DFT results

According to r²SCAN, Rh2Ir2Cu in P-3m1 has an atomic volume of 13.6 Å³/atom.
At the r²SCAN level, monoclinic Y₃Zr₂N₄ in C2/m, monoclinic shows an atomic volume of 15.3 Å³/atom.
In experiments on ScGa (Cmcm), the volume is 19.98 Å³/atom (diffraction). According to r²SCAN, orthorhombic ScGa in Cmmm, orthorhombic has an atomic volume of 18.6 Å³/atom.
According to r2SCAN+rVV10, monoclinic NaLi₂Tl₃Br₆ in C2/m, monoclinic has an atomic volume of 28.2 Å³/atom.
At the r²SCAN level, Ba2MgIr4Ge4 in Cmcm shows an atomic volume of 20.9 Å³/atom.
According to MACE-MPA-0 (machine-learned potential), tetragonal ReMoB₂ in I-4m2, tetragonal (1 + 1 superlattice) has an atomic volume of 10.2 Å³/atom.
At the MACE-MPA-0 (machine-learned potential) level, MgCr2SnO6 in R3 shows an atomic volume of 10.9 Å³/atom.
According to r²SCAN, eta-Mo₃Co₃C has an atomic volume of 12.1 Å³/atom.
As measured, CaTe (Fm-3m) has a volume of 31.93 Å³/atom (diffraction). At the r²SCAN level, B1 calcium monotelluride shows an atomic volume of 32.5 Å³/atom.
At the TPSS level, tetragonal YMo₂Al₄ in I4/mmm, tetragonal shows an atomic volume of 17.2 Å³/atom.
According to PET-OMat-S (machine-learned potential), MnFeCo2Si2 in Pmc21 (1 + 1 superlattice) has an atomic volume of 11.6 Å³/atom.
At the r2SCAN+U level, cubic Cs₂LaPuO₆ in Fm-3m, cubic shows an atomic volume of 17.8 Å³/atom.
According to PBEsol+D3(BJ), rhombohedral Mg₂HgZn₂Te₅ in R3m, rhombohedral (at 1 GPa) has an atomic volume of 29.6 Å³/atom.
According to r²SCAN, Cd2Mg5Te7 in R3m has an atomic volume of 34.2 Å³/atom.
At the MACE-MPA-0 (machine-learned potential) level, YZr2Ni in P4mm shows an atomic volume of 21.7 Å³/atom.
At the r²SCAN level, MgW2O6 in P42/mnm shows an atomic volume of 10.9 Å³/atom.
At the r2SCAN+rVV10 level, monoclinic Cs₃PaU₂As₆ in C2/m, monoclinic shows an atomic volume of 32.6 Å³/atom.
According to r²SCAN, tetragonal YFeRuGe₂ in I-4m2, tetragonal has an atomic volume of 17.1 Å³/atom.
According to r²SCAN, Al5AsSb4 in R3m (+3% uniaxial strain along [1-100]) has an atomic volume of 28.6 Å³/atom.
According to BLYP, trigonal MgSn₂Te₃ in P-3m1, trigonal has an atomic volume of 33.5 Å³/atom.
At the r2SCAN+rVV10 level, orthorhombic Cr₂InAs₃ in Pmm2, orthorhombic shows an atomic volume of 20.3 Å³/atom.
According to MACE-MPA-0 (machine-learned potential), orthorhombic RuRh₂Zn in Cmmm, orthorhombic has an atomic volume of 14.1 Å³/atom.
According to GGA-PBEsol, orthorhombic FeCo₄Pt₆Rh in Pmm2, orthorhombic has an atomic volume of 13.3 Å³/atom.
At the PET-OMat-S (machine-learned potential) level, VNbO4 in I-4m2 shows an atomic volume of 12.9 Å³/atom.
At the r2SCAN+rVV10 level, orthorhombic NaTl₄Br₅ in Immm, orthorhombic shows an atomic volume of 33.8 Å³/atom.
At the r2SCAN+SOC level, rhombohedral In₂B₂P₃Sb in R3m, rhombohedral shows an atomic volume of 20.2 Å³/atom.
At the r2SCAN+rVV10 level, monoclinic Ge₂SbTe₄ in C2/m, monoclinic shows an atomic volume of 30.1 Å³/atom.
According to r2SCAN+rVV10, SrPb3O4 in I4mm has an atomic volume of 19.2 Å³/atom.
At the HSE level, cubic LaPdBi in F-43m, cubic shows an atomic volume of 27.5 Å³/atom.
According to r2SCAN+U, monoclinic CuMgMn₃O₈ in C2/m, monoclinic has an atomic volume of 11.0 Å³/atom.
At the r²SCAN level, orthorhombic NbFeAl in Imma, orthorhombic shows an atomic volume of 14.5 Å³/atom.
At the r²SCAN level, monoclinic ScGaAu₂O₆ in P2/m, monoclinic shows an atomic volume of 12.2 Å³/atom.